Calculations on Cs3La3UTe8 (space group R-3m) with r²SCAN+rVV10 yield a site-resolved magnetic moment (U) of 2.16 μB.
With HSE06+D3, we obtain for CO$_2$ (space group P4$_2$/mnm) (at 0.5 GPa) an average electron effective mass of 0.71 m_0.
With SevenNet-0 (machine-learned potential), we obtain for ReAlSn (space group I4mm) a lowest zone-center optical phonon frequency (negative if imaginary) of 85.73 1/cm.
With DFT-r2SCAN, we obtain for ordered CaGa$_{1.875}$Al$_{0.125}$O$_4$ (space group Pm) an E$_{form}$ of -2.50 eV atom⁻¹.
Calculations on Y$_5$SbTe$_4$ (space group I4/mmm) with r²SCAN+rVV10 yield a bulk modulus K of 65 GPa.
With DFT-r2SCAN, we obtain for YTiNi (space group P4/nmm) an imaginary part of the dielectric constant due to interband transitions at 0.5 eV of 34, an imaginary part of the dielectric constant due to interband transitions at 0.75 eV of 17, an imaginary part of the dielectric constant due to interband transitions at 1 eV of 21, an imaginary part of the dielectric constant due to interband transitions at 1.25 eV of 25, an imaginary part of the dielectric constant due to interband transitions at 1.5 eV of 24 and an imaginary part of the dielectric constant due to interband transitions at 2 eV of 17.
Calculations on TiNiZn$_5$ (space group P4/mmm) (+1.6% biaxial strain in the (001) plane) with DFT-r2SCAN yield a lattice constant a of 4.147 Å, a length of lattice vector c of 5.960 Å, a density of 7.023 g cm⁻³, an avg. NN distance r$_{NN}$ of 2.505 Å, a shortest Zn–X distance (X in the first shell) of 2.433 Å and a distance from Zn to its farthest first-shell neighbor of 2.932 Å.
With HSEsol, we obtain for ZnAlSiN$_3$ (space group P2$_1$) a V/N of 10.2 Å³ per atom.
Calculations on Y16Mg3Ir4Al (space group R3m) with DFT-r2SCAN yield a per-atom electron population of the occupied Y(4d) states of 2.1, a barycentre of the filled part of the Y 4d band referenced to the Fermi energy of -1.54 eV, a per-atom electron population of the occupied Ir(5d) states of 8.1, a barycentre of the filled part of the Ir 5d band referenced to the Fermi energy of -2.77 eV, a per-atom electron population of the occupied Al(3p) states of 2.9 and a barycentre of the filled part of the Al 3p band referenced to the Fermi energy of -1.73 eV.
With r²SCAN+rVV10, we obtain for La4Sb3 (space group I-43d) a calculated band gap including spin-orbit coupling of 0.00 eV. In the lab, it shows a band gap of 0 eV (anti-Th3P4 type, a metal, no gap).
With DFT-HSE06, we obtain for Ag$_2$MnCr$_2$Se$_6$ (space group C2/m) a calculated minimum direct band gap of 0.46 eV.
With r²SCANh, we obtain for MgGeN$_2$ (space group R$\bar{3}$m) (-2% biaxial strain in the (10-10) plane) a calculated minimum vertical band gap of 4.478 eV. Experiment gives MgGeN2 (Pna21) a band gap of 4.28 eV (film, optical transmittance).
Calculations on Ni$_6$In$_2$C (space group P4/mmm) with DFT-r2SCAN yield an imaginary part of the dielectric constant due to interband transitions at 3 eV of 8.8 and an imaginary part of the dielectric constant due to interband transitions at 5 eV of 10.
Calculations on La$_4$ZrN$_4$ (space group R$\bar{3}$m) with r²SCAN+rVV10 yield an imaginary part of the dielectric constant due to interband transitions at 3 eV of 6.3 and an imaginary part of the dielectric constant due to interband transitions at 5 eV of 5.5.
Calculations on AgCuCdSnSe2S2 (space group C2) (1 + 1 superlattice) with DFT-r2SCAN yield a density of 5.305 g cm⁻³, an avg. NN distance r$_{NN}$ of 2.419 Å, a lattice constant a of 7.985 Å, a b lattice parameter of 11.96 Å, a length of lattice vector c of 5.705 Å and an interaxial angle β in the conventional cell of 134.1 deg.
With DFT-HSE06, we obtain for Sb on a lattice site complexed with Si on a lattice site in diamond-cubic Ge (remark: shallow levels aren't counted) an equilibrium charge state over the whole gap of 1 e.